{"formula": "pyrochlore Lu2O7Sn2", "xc": "DFT-r2SCAN", "proportion of the positive part of the thermal expansion coefficient α at 300 K cancelled by phonons with Grüneisen parameter γ < 0, from the r2SCAN functional [%]": 0.00, "αV/3 at 300 K (r2SCAN, full QHA) [10⁻⁶/K]": 9.8, "measured": "linear thermal expansion coefficient 8.97 10⁻⁶/K (powder, 298 to 1273 K, high-temperature X-ray diffraction)"}
{"formula": "G-phase Al16Ni7Ti6", "xc": "DFT-r2SCAN", "proportion of the positive part of the thermal expansion coefficient α at 300 K cancelled by phonons with Grüneisen parameter γ < 0, from the r2SCAN functional [%]": 0.00, "αV/3 at 300 K (r2SCAN, full QHA) [10⁻⁶/K]": 10.3, "estimated high-temperature thermal pressure coefficient (r2SCAN) [MPa/K]": 4.70}